First-principles data

[r2SCAN meta-GGA] TaAl (P4/mmm): enthalpy of formation = -0.28 eV atom⁻¹ [measured: TaAl (phase not stated): formation enthalpy -19.2 kcal/mol (298 K)]
[DFT (PBEsol)] B2 RuHf: V/N = 16.4 Å3/atom [measured: volume 16.90 Å³/atom (diffraction)]
[HSE06 hybrid DFT] RbFeO₅S (P2₁): largest atomic magnetic moment = 3.69 Bohr magnetons, saturation magnetisation μ_0M_s = 0.00 T, energy by which FM order is favored over the best competing order = -258 meV per magnetic atom
[HSE06 hybrid DFT] Sb3AsO6 (R-3m): computed band-gap energy = 4.02 eV
[DFT (PBE)] W₃Li₂O₁₀ (C2): V/N = 31.3 Å3/atom
[PET-OMAD-S (machine-learned potential)] PdBe₅ (F4̄3m): V/N = 8.8 Å3/atom
[DFT (PBEsol)] Cr3Si-type Nb₃Sb: resistivity ρ at 300 K = 64.8 μΩ·cm [measured: resistivity 70 μΩ cm (single crystal, 295 K, spot-welded leads)]
[r2SCAN+rVV10] WCuRbS₄ (I4̄): theoretical density = 4.40 g/cm^3, cohesion energy = 4.53 eV atom⁻¹